First-principles data

Q: What does r²SCAN+rVV10 give for Ta2NbTe6 in C2/m?
A: The shear modulus is 26 GPa and the Young's modulus is 65 GPa.

Task: estimate the r2SCAN result for MoVNb in I4mm, #107.
Answer: unscreened plasma energy of free electrons 6.46 eV, least unscreened plasma energy over polarisations 5.40 eV, lowest plasmon 11.26 eV, plasmonic quality −ε1/ε2 at 633 nm 0.12, sunlight absorbed by an opaque piece 32 % and daylight through a 10 nm film 14 %

Task: estimate the r2SCAN result for MnMoTi3 in Cmcm, #63.
Answer: plasma frequency 2.03 eV, rms Fermi velocity 1.52 ×10⁵ m/s, resistivity times mean free path 20.2 ×10⁻¹⁶ Ω m², lowest plasma frequency 1.70 eV, highest plasma frequency 2.24 eV and resistivity times mean free path along best axis 17.3 ×10⁻¹⁶ Ω m²

Task: estimate the r²SCAN+rVV10 result for ordered Cd0.5Zn0.5Se in P3m1, #156.
Answer: energy above hull 29 meV/atom, cohesive energy 2.85 eV/atom and density 5.50 g/cm³

Q: What does r²SCAN+rVV10 give for SrMg2Bi2(10-11) deposited on SiO2(101) (I-42d)?
A: The shortest distance across is 1.96 Å.

Task: estimate the r2SCAN result for Pu2H5 in I41/amd, #141.
Answer: sizes of spin moments (with spin-orbit coupling, Pu) 4.24 μB

Task: estimate the SevenNet-0 (machine-learned potential) result for CdSe in R3m.
Answer: volume 30.0 Å³ per atom
In experiments on CdSe (P63mc), the volume is 28.05 Å³/atom (diffraction).

Q: What does r2SCAN give for MnFe3Co2Ni2 in Amm2 (at 15 GPa)?
A: The net moment is 1.51 μB per atom.